Simulation summary

| formula | symmetry | system | theory | remark | result | experiment |
|---|---|---|---|---|---|---|
| K8Se3S | #221 | - | PBEsol | - | static dielectric constant ε0 6.2 | - |
| zinc-blende ZnO | - | +1.2% (001) biaxial strain | PBE+D3 | without LO-TO splitting | highest optical phonon frequency at Γ 401 1/cm | ZnO (P63mc): highest zone-centre phonon = 552 cm⁻¹ (the silent B1 mode, at 10 K, by inelastic neutron scattering, on a single crystal) |
| SrAuGeH | #156 | - | r²SCAN | - | mass per unit volume 7.84 g/cm3; ΔE vs. competing phases -10 meV per atom; energy of cohesion 3.44 eV atom⁻¹; density of states at the Fermi level 0.31 per eV per atom | - |
| NaInF4 | I41/amd | - | r2SCAN, harmonic | - | lowest Γ-point optical phonon frequency (r2SCAN, negative if imaginary) 12 1/cm; highest zone-centre mode frequency from r²SCAN, neglecting LO–TO splitting 481 1/cm; minimum r2SCAN phonon frequency at cell-doubling zone-boundary points (negative if imaginary) 59 1/cm; most negative vibrational frequency with the r2SCAN meta-GGA (0 if all frequencies are real) 0 1/cm; maximum phonon frequency (r2SCAN) 481 1/cm; mean vibrational frequency from the r²SCAN functional 261 1/cm | - |